DFT results

| Crystal | Symmetry | Case | Theory | Remark | Result | measured |
|---|---|---|---|---|---|---|
| zinc blende ZnS | - | (001) plane strained biaxially by -1% | PBEsol+D3 | - | V/N 18.9 Å3/atom | unstrained ZnS (F-43m): volume 19.84 Å³/atom (diffraction) |
| K2CoFeO4 | Pc | - | r2SCAN+U | - | largest local moment 3.65 Bohr magnetons; magnetisation μ0M 0.09 T; ferromagnetic stabilization energy relative to the lowest competing magnetic order -304 meV per magnetic atom | - |
| LaRu3C | Pm-3m | (110) surface | r²SCAN | - | E_vac − EF 2.98 eV | - |
| calcite calcium carbonate | R-3c, no. 167 | - | MS2 | - | calculated widest band gap in the vicinity of the Fermi level 5.643 eV; calculated E_LUMO − E_HOMO 5.643 eV | - |
| Rb2Cs3Br2Cl3 | I4/mmm, no. 139 | - | HSE06 | - | calculated band gap 5.77 eV | - |
| Ag4Mg2SmNd | P4/mmm, no. 123 | - | PBE | - | volumetric mass density 7.10 g cm⁻³; E_compound − E_competing phases 1 meV/atom; DOS at EF 1.01 per eV per atom | - |
| HgCs2GeTe4 | I-42m, no. 121 | - | HSE06 | - | calculated band gap 1.19 eV | - |
| Ni2NaGeO6 | C2/m, no. 12 | - | r2SCAN+rVV10 | - | volumetric mass density 4.47 g cm⁻³; E_compound − E_competing phases 30 meV/atom; cohesive energy (E_coh) 4.66 eV/atom; DOS at EF 0.28 per eV per atom | - |
| ordered Hf0.75Zr0.25N | P-6m2, no. 187 | - | PET-OMAD-S (machine-learned potential) | without LO-TO splitting | highest optical phonon frequency at Γ 633 1/cm | - |
| Cs2TlAlF6 | Fm-3m | - | r²SCAN | - | electronic contribution to the dielectric constant 2.48; wavenumber of the lowest optical phonon at the Γ point 63 1/cm; frequency of the highest optical mode at the Γ point (LO–TO splitting included) 614 1/cm | - |
| Al2GaPAs2 | P3m1, no. 156 | - | PBEsol | without LO-TO splitting | highest optical phonon frequency at Γ 420 1/cm | - |
| ThSbSe | P4/nmm, no. 129 | - | r²SCAN | - | 300 K resistivity of 8-nm-wide square nanowires calculated with the r²SCAN functional 32.4 μΩ cm | - |